Simulation summary

We ran SevenNet-l3i5 (machine-learned potential) on CrW3Si8 (C222) and found that its bulk modulus is 190 GPa.
We ran r2SCAN+rVV10 on hexagonal Tc(101̄0)/orthorhombic MoP₂(010) and found that its work of separation is 3.61 J/m², its shortest distance across is 2.25 Å and its contact potential is -0.33 eV.
When the point defect Al_Mg in Mg6 S1 Se5 (C2/m) (lattice site 4i, frac. coords [0.26, 0, 0.75]) is calculated with HSE06 (remark: further charges may be stable), the transition level above valence band (+1/-1) is 2.53 eV and the transition level below conduction band (+1/-1) is 0.25 eV.
We ran r2SCAN on Mg1 Nb5 O8 (P4/m) and found that its colour CIELAB (L*) is 69, its colour CIELAB (a*) is -4, its colour CIELAB (b*) is 0.00 and its colour CIELAB (C*) is 4.
We ran PBEsol on a thin film exposing the (101̄0) face of Au1 In1 Pd2 Sn2 (~12 Å thick, indexed on the ordered crystal's axes, outermost Sn replaced by Bi) and found that its mean distance to the nearest neighbour is 2.724 Å, its height between the outermost atoms is 10.50 Å and its distance from a replaced site to the nearest atom of the rest of the film is 2.928 Å.
When Co2Si (Fm-3m) is calculated with HSE06 (remark: doubtful: the result may have an error that comes from the set-up or the analysis), the lowest optical phonon at the zone centre (negative if imaginary) is -368.3 cm⁻¹.
We ran r2SCAN on Ge1 Mg2 S4 (I4̄2m) and found that its rms displacement along one axis at 0 K (Mg) is 0.062 Å, its rms displacement along one axis at 0 K (Ge) is 0.043 Å and its rms displacement along one axis at 0 K (S) is 0.057 Å.
When As1 Ca1 Mg1 P1 Sr1 (Cmc2₁) is calculated with r2SCAN+rVV10, the bulk over shear modulus is 1.49, the longitudinal sound speed is 5.22 km/s, the transverse sound speed is 3.11 km/s, the mean sound speed is 3.44 km/s, the Debye temperature is 347 K and the minimum lattice thermal conductivity is 0.73 W/(m K).
When Ca1 Mo2 O8 Sr1 (I4̄) is calculated with PBEsol, the formation energy is -2.63 eV per atom.
When the point defect Ta_Al⁰ (12-fold site) in Al5 Co1 Ta1 (P4/mmm) (calculated in a cell of 28 atoms) is calculated with HSE06, the density of states within about 0.4 eV of the Fermi level is 0.361 states/eV per atom.
When holes in Ca1 Cu1 Te3 Y1 (P2₁/m) is calculated with r2SCAN with spin–orbit coupling (remark: The undoped crystal's own electrons and holes change the coefficient by 10 μV/K or more up to 10¹⁸ per cm³ at 600 K and up to 10¹⁹ at 900 K, and the second set's often at heavier doping and lower temperature too. Those values, of which some even have their sign reversed, hang on the gap, and on giving electrons and holes the same relaxation time. r2SCAN usually makes a gap too narrow. HSE06 gives these bands a gap of 0.92 eV), the Seebeck coefficient at 300 K (doping 1e+18 per cm³) is 476 μV/K, the Seebeck coefficient at 300 K (doping 1e+19 per cm³) is 284 μV/K, the Seebeck coefficient at 300 K (doping 1e+20 per cm³) is 126 μV/K and the Seebeck coefficient at 300 K (doping 1e+21 per cm³) is 23 μV/K.
When Al2 Au3 Pd4 (C2/m) is calculated with r2SCAN, the states at the Fermi level per eV per atom of its element (Pd 4d) is 0.23, the states at the Fermi level per eV per atom of its element (Au 5d) is 0.097 and the states at the Fermi level per eV per atom of its element (Al 3p) is 0.34.
We ran HSE06 on the tetragonal CuGaSe₂(110)/tetragonal MgSiAs₂(110) heterojunction (remark: this method missed its lab check) and found that its valence offset (film less substrate) is 0.14 eV and its conduction offset (film less substrate) is -0.24 eV.
We ran r2SCAN+U on Mn5 O12 Si1 (Cmmm) and found that its formation energy is -2.02 eV per atom.
We ran r2SCAN with spin–orbit coupling on holes in magnesium indium selenide (R3̄m) (remark: The undoped crystal's own electrons and holes change the coefficient by 10 μV/K or more up to 10¹⁹ per cm³ at 900 K, and the second set's often at heavier doping and lower temperature too. Those values, of which some even have their sign reversed, hang on the gap, and on giving electrons and holes the same relaxation time. r2SCAN usually makes a gap too narrow. HSE06 gives these bands a gap of 1.17 eV) and found that its Seebeck coefficient at 900 K (doping 1e+18 per cm³) is -96 μV/K, its Seebeck coefficient at 900 K (doping 1e+19 per cm³) is 519 μV/K, its Seebeck coefficient at 900 K (doping 1e+20 per cm³) is 356 μV/K and its Seebeck coefficient at 900 K (doping 1e+21 per cm³) is 182 μV/K.
When Cd1 Hg1 S2 (I4̄2d) (+1.5% (100) biaxial strain) is calculated with Stillinger-Weber (force field), the lowest optical phonon at the zone centre (negative if imaginary) is 88.06 cm⁻¹.
We ran r2SCAN+rVV10 on Pt1 S1 Te1 (P3m1) and found that its elastic constant (C11) is 188 GPa, its elastic constant (C12) is 61.9 GPa, its elastic constant (C13) is 38.9 GPa, its elastic constant (C33) is 51.1 GPa, its elastic constant (C44) is 41.0 GPa and its elastic constant (C14) is -24.7 GPa.
When NiGe(010)/Ge(001) interface with Pt substituted for Ni (1.55×10¹⁴ atoms/cm²) is calculated with r2SCAN (remark: an idealized interface; this method failed its lab check), the segregation energy (from the interior of NiGe) is -0.31 eV.
We ran r2SCAN on Nb2 Rh1 Ti5 (Fmm2) and found that its net magnetic moment is 0.00 μB per atom.
When Al1 Ga3 N3 Sb1 (R3m) is calculated with r2SCAN, the density is 5.611 g/cm³, the mean distance to the nearest neighbour is 2.053 Å, the lattice constant a is 6.901 Å, the lattice constant c is 8.610 Å and the mean distance from the Sb site to its 4 nearest neighbours is 2.418 Å.
We ran r2SCAN with HSE06 band edges on C on O's site in Ti3O3N2 (Cmcm) (site 4c at 0 0.75 0.25, in equilibrium with the phases into which the crystal would decompose) (remark: further charges may be stable) and found that its formation energy with Fermi level at valence band top (charge +1) is 2.48 eV, its formation energy with Fermi level at valence band top (charge 0) is 4.50 eV and its formation energy with Fermi level at valence band top (charge -1) is 6.36 eV.
When tetragonal Ba₂HfS₄(001)/cubic SiC₂N₄(100) is calculated with r2SCAN+rVV10, the work of separation is 0.264 J/m² and the shortest distance across is 2.84 Å.
When F interstitial migration in β-gallia (+1 charge state) is calculated with CCSD(T) embedded in RPA+ (remark: The lowest form's or the saddle's largest moves, in the smaller cell and then in HSE06, add up to over 0.8 Å, so HSE06's value is less sure; At the highest saddle the closed shell isn't the lowest electronic state; In earlier runs, with structures that HSE06 relaxed itself, its barrier was 1.94 eV, so r2SCAN's may not suit this or the later methods; this method missed its lab check), the migration barrier (along [0 1 0]) is 1.44 eV.
We ran r2SCAN+rVV10 on P63/mcm Ti5Si3(0001) on R-3m Bi3Se4(0001) and found that its work of separation is 2.71 J/m², its shortest distance across is 2.44 Å and its contact potential is -1.76 eV.
When Ca2 F8 Hg1 Na1 (Pmmm) is calculated with r2SCAN, the distance to the next valence band of its spin is 0.11 eV.
We ran r2SCAN with HSE06 band edges on the point defect Hᵢ in R-niobia (remark: further charges may be stable) and found that its transition level above valence band (+1/-1) is 3.54 eV and its transition level below conduction band (+1/-1) is 0.19 eV.
We ran r2SCAN+rVV10 on orthorhombic Sr₃Sn₂O₇(100)/tetragonal PbTiO₃(100) and found that its work of separation is 2.95 J/m², its shortest distance across is 1.92 Å and its interface dipole is -2.21 eV.
We ran r2SCAN+rVV10 on cubic Pb(100)/trigonal GeO₂(101̄1) and found that its shortest distance across is 2.28 Å and its interface dipole is -1.48 eV.
When Mg1 S3 Se2 Zn4 (R3m) is calculated with HSE06, the computed smallest direct gap is 2.616 eV.
When gallium antimonide (P2/m) is calculated with HSE06 (remark: doubtful: it includes the strain energy of another functional's geometry), the formation energy is 0.16 eV per atom. Measurements on GaSb (F-43m) find a formation enthalpy of -41.9 kJ/mol.
When scandium(III) oxide (Pbca) (+1.2% (100) biaxial strain) is calculated with PET-OMAD-S (machine-learned potential), the volume is 11.5 Å³ per atom. Measurements on unstrained Sc2O3 (Ia-3) find a volume of 11.80 Å³/atom (diffraction).
We ran r2SCAN on Al2 La6 Sn1 (Immm) and found that its mean Bader charge (La) is 0.82 e, its mean Bader charge (Al) is -1.44 e and its mean Bader charge (Sn) is -2.02 e.